How well do first-principles methods describe LaB6 (Pm-3m)?

Plasma energy: measured: 4.3 eV (single crystal, conduction electrons, interband contribution separated, reflectivity) | calculated: r²SCAN, from the optical spectrum 5.54 eV; DFT-PBEsol 5.47 eV; DFT-r2SCAN 5.54 eV
Lattice constant a: measured: 4.153 Å (cubic, CsCl type); 4.157 Å (cubic); 4.16 Å (CaB6 type (D21)); 4.157 Å (diffraction) | calculated: RPBE 4.181 Å; PBE0 4.139 Å; BEEF-vdW 4.158 Å; BLYP 4.187 Å; DFT-PBEsol 4.131 Å; vdW-DF-cx 4.147 Å; SCAN 4.143 Å; DFT-PBE 4.153 Å; revTPSS 4.135 Å; DFT-HSE06 4.137 Å; vdW-DF3-opt2 4.14 Å; B3LYP 4.164 Å; r²SCANh 4.148 Å; DFT (LDA) 4.098 Å
Cohesive energy: measured: 6.249 eV per atom (atomisation enthalpy at 298 K, laser-induced fluorescence) | calculated: DFT-r2SCAN 6.5 eV/atom; r²SCAN+rVV10 6.64 eV/atom; DFT-PBE 6.52 eV/atom
Density: measured: 4.72 g/cm³ (cubic, CsCl type); 4.76 g/cm³ (cubic, 298 K); 4.715 g/cm³ (calculated from lattice constant, X-ray density) | calculated: DFT-PBEsol 4.8 g/cm³; DFT-PBE 4.72 g/cm³; r²SCAN+rVV10 4.74 g/cm³; DFT-r2SCAN 4.726 g/cm³
Young's modulus: measured: 400 GPa; 479 GPa (CaB6 type) | calculated: BLYP 300 GPa; rev-vdW-DF2 318 GPa; BEEF-vdW 314 GPa; RPBE 298 GPa; r²SCAN0 332 GPa; revPBE 301 GPa; PBE0 320 GPa; DFT-HSE06 326 GPa; DFT (LDA) 338.3 GPa; DFT-PBE 312 GPa; DFT-PBEsol 322.5 GPa; optB86b-vdW 314 GPa; rVV10 311 GPa; DFT-r2SCAN 334 GPa
Heat capacity at 300 K: measured: 96.9 J/(mol K) (heat capacity, 298.15 K) | calculated: PBEsol, quasi-harmonic to first order, at constant pressure 97.3 J/(K mol LaB6); PET-OMat, quasi-harmonic to first order, at constant pressure (on a structure that the potential relaxed and DFT didn't), by a learned potential 98.7 J/(K mol LaB6); PET-MAD, quasi-harmonic to first order, at constant pressure (on a structure that the potential relaxed and DFT didn't), by a learned potential 109.2 J/(K mol LaB6); DFT-PBEsol 96.6 J/(K mol LaB6); r²SCAN, quasi-harmonic to first order, at constant pressure 96.6 J/(K mol LaB6); r²SCAN, quasi-harmonic to first order, at constant pressure, with the electrons' part, if any 96.6 J/(K mol LaB6)
Highest zone-center phonon (calculated without LO-TO splitting): measured: 1258 cm⁻¹ (single crystal, A1g mode, highest of the Raman-active modes, Raman scattering); 1242 cm⁻¹ (A1g mode, Raman); 1262 cm⁻¹ (single crystal, A1g mode, highest of the Raman-active modes, Raman scattering); 1256 cm⁻¹ (single crystal, A1g mode, highest of the Raman-active modes, Raman scattering) | calculated: DFT (LDA) 1292 cm⁻¹; LAK 1263 cm⁻¹; DFT-PBE 1254 cm⁻¹; CHGNet 0.3.0 (machine-learned potential) 1151 cm⁻¹; PBEsol+SOC 1287 cm⁻¹; DFT-PBEsol 1292 cm⁻¹; RPBE+D3 1273 cm⁻¹; PET-OMat-S (machine-learned potential) 1263 cm⁻¹; PET-MAD-S 1.6 (machine-learned potential) 1032 cm⁻¹; SevenNet-l3i5 (machine-learned potential) 1254 cm⁻¹; DFT-r2SCAN 1258 cm⁻¹; WC 1281 cm⁻¹; PET-OMAD-S (machine-learned potential) 1234 cm⁻¹; MACE-MPA-0 (machine-learned potential) 1246 cm⁻¹
C12: measured: 18 GPa (single crystal, 200 K, ultrasonic) | calculated: PET-OMat-S (machine-learned potential) 28.5 GPa; DFT-PBEsol 26.37 GPa; DFT-PBE 25.55 GPa; MACE-MPA-0 (machine-learned potential) 94.19 GPa; r²SCAN+D4 24.2 GPa; vdW-DF-cx 26.8 GPa; DFT-HSE06 25.9 GPa; rev-vdW-DF2 27.7 GPa; PBE0 27.2 GPa; MS2 24.1 GPa; DFT (LDA) 28.7 GPa; PET-OMAD-S (machine-learned potential) 156.5 GPa; DFT-r2SCAN 23.69 GPa; HSEsol 26.6 GPa
Bulk modulus: measured: 170 GPa (200 K, from elastic constants); 163.2 GPa (single crystal, 300 K, derived from measured elastic constants, sound velocity); 164 GPa (CaB6 type) | calculated: B3LYP 175 GPa; DFT (LDA) 188.2 GPa; AM05 180 GPa; vdW-DF3-opt2 179 GPa; DFT-PBE 174.6 GPa; DFT-PBEsol 180.8 GPa; HSEsol 187 GPa; DFT-HSE06 183 GPa; optB86b-vdW 176 GPa; LAK 178 GPa; DFT-r2SCAN 180.1 GPa; PET-MAD-S 1.6 (machine-learned potential) 126.3 GPa; optB88-vdW 173.4 GPa; PBE0 184 GPa
Thermal expansion at 300 K: measured: 6.4 10⁻⁶/K (mean from 293 K to between 773 and 1073 K, X-ray lattice constants); 6.3 10⁻⁶/K (cubic) | calculated: PET-OMat, quasi-harmonic to first order (on a structure that the potential relaxed and DFT didn't), by a learned potential 5.5 10⁻⁶/K; PBEsol, quasi-harmonic to first order 5.3 10⁻⁶/K; r²SCAN, fully quasi-harmonic 5.3 10⁻⁶/K; DFT-PBEsol 5.08 10⁻⁶/K; PBEsol, fully quasi-harmonic 5.5 10⁻⁶/K; r²SCAN, quasi-harmonic to first order 5.2 10⁻⁶/K; PET-MAD, quasi-harmonic to first order (on a structure that the potential relaxed and DFT didn't), by a learned potential 8.8 10⁻⁶/K; DFT-r2SCAN 5.3 10⁻⁶/K